According to r²SCAN, Cs2MgI4 (space group I4/mmm) has a mean atomic volume of 46.8 Å3/atom.
According to r²SCAN, MoNb12O33 (space group P1, triclinic) has a mean atomic volume of 13.9 Å3/atom.
At the r²SCAN level, MgSc2Th (space group P4/mmm, tetragonal) shows a mean atomic volume of 25.8 Å3/atom.
According to r²SCAN, Fe3Ge2 (space group R-3m, rhombohedral) has a mean atomic volume of 13.8 Å3/atom.
At the rev-vdW-DF2 level, molybdic anhydride-II (+1.5% strain applied along the [100] axis) shows a mean atomic volume of 12.8 Å3/atom. Measurements on unstrained MoO3 (Pnma) find a volume of 12.69 Å³/atom (diffraction).
According to r²SCANh, O11Pr2Te4 (space group C2/c, monoclinic) has a mean atomic volume of 15.7 Å3/atom. When it is measured, the volume is 15.30 Å³/atom (diffraction).
According to PBEsol, blue vitriol (CuSO4·5H2O) has a mean atomic volume of 8.6 Å3/atom. When it is measured, the volume is 8.72 Å³/atom (diffraction).
According to r²SCAN, SScZr (space group P4/nmm, tetragonal) has a mean atomic volume of 20.1 Å3/atom.